| Compound | Space group | experiment | Method | Isochoric heat capacity (50 K) [J/(mol K)] | Isochoric heat capacity (100 K) [J/(mol K)] | Isochoric heat capacity (200 K) [J/(mol K)] | Isochoric heat capacity (298 K) [J/(mol K)] | Isochoric heat capacity (600 K) [J/(mol K)] | Isochoric heat capacity (1000 K) [J/(mol K)] |
|---|---|---|---|---|---|---|---|---|---|
| PbHo2S4 | Pnma, No. 62 | - | r2SCAN | 60.2 | 111.3 | 152.6 | 163.8 | 171.5 | 173.6 |
| K2NaAlH6 | Fm-3m | - | r2SCAN | 29 | 69 | 109 | 138 | 197 | 226 |
| AlTiO3 | P1, No. 1 | - | r2SCAN+U | 3.5 | 21.0 | 62.0 | 87.0 | 113.0 | 120.5 |
| BiMnSe3 | P21/m, No. 11 | - | r2SCAN+rVV10 | 57.5 | 96.0 | 116.0 | 120.5 | 123.5 | 124.5 |
| AgPb4O4Cl | P4/n | - | r2SCAN+rVV10 | 96 | 150 | 202 | 223 | 242 | 247 |
| o-HoMnO3 | - | HoMnO3 (P63cm): heat capacity 105.7 J/(mol K) (298 K, one fit to own DSC data) | r2SCAN+U | 14.5 | 39.0 | 78.0 | 98.0 | 117.0 | 121.5 |
| t-LaVO4 | - | - | r2SCAN | 21.0 | 55.2 | 93.6 | 112.8 | 136.8 | 144.6 |
| Ag2BiO3 | Pnn2, No. 34 | - | r2SCAN | 50.4 | 79.8 | 115.2 | 130.8 | 144.6 | 147.6 |
| FrOs2O6 | Fd-3m, No. 227 | - | r2SCAN | 42.3 | 83.7 | 144.0 | 176.4 | 209.7 | 218.7 |
| Mn(C4H4N2)2(SeCN)2 | C2/m, No. 12 | - | r2SCAN+rVV10 | 94 | 165 | 243 | 308 | 456 | 551 |
| Pd8In2Se | P4/mmm, No. 123 | - | r2SCAN | 107 | 205 | 253 | 265 | 272 | 274 |
| EuCuSb | P63/mmc, No. 194 | - | r2SCAN | 37.8 | 60.3 | 70.5 | 72.9 | 74.4 | 74.7 |
| BaLa2ZnO5 | I4/mcm, No. 140 | - | r2SCAN | 48.6 | 110.7 | 171.0 | 194.4 | 216.0 | 221.4 |
| dolomite-type CaCo(CO3)2 | - | - | r2SCAN+U | 23 | 71 | 126 | 156 | 206 | 230 |
| Ir6Sn5B2 | P-62m, No. 189 | - | r2SCAN | 107 | 205 | 270 | 294 | 316 | 321 |
| CuAlCr4Te8 | F-43m | - | r2SCAN+rVV10 | 122 | 234 | 311 | 330 | 344 | 347 |